Simulation summary

Ba2CrRuO6 (P63mc)
functional: r2SCAN
heat of formation: -2.35 eV/atom

TiP-type ZrAs (P63/mmc)
functional: PBEsol
heat of formation: -1.22 eV/atom

orthorhombic Y₄Pt₃Si (Pmn2₁)
functional: r2SCAN
heat of formation: -1.22 eV/atom

monoclinic Li₂PdI₆ (C2/m)
functional: r2SCAN+rVV10
heat of formation: -0.61 eV/atom

tetragonal SrPd₂Be₂ (I4/mmm)
functional: r2SCAN
heat of formation: -0.38 eV/atom

CaC2-type BaO₂
functional: r2SCAN
heat of formation: -2.09 eV/atom
measured: formation enthalpy = -634.2 kJ/mol (298 K, Kubaschewski thermochemical tables)

monoclinic RbMn₃O₆ (C2/c)
functional: r2SCAN+rVV10
heat of formation: -2.11 eV/atom

orthorhombic RbNa₂ (Imma)
functional: PBEsol
heat of formation: 0.03 eV/atom

EuMnSbF (P4/nmm)
functional: r2SCAN+rVV10
heat of formation: -2.02 eV/atom

Mg3TaON3 (Cm)
functional: r2SCAN+rVV10
heat of formation: -1.74 eV/atom

Cu3Au-type ZrIr₃
functional: SCAN
heat of formation: -0.86 eV/atom

elpasolite-type K2NaGaF6 (Fm-3m)
functional: r2SCAN
heat of formation: -3.09 eV/atom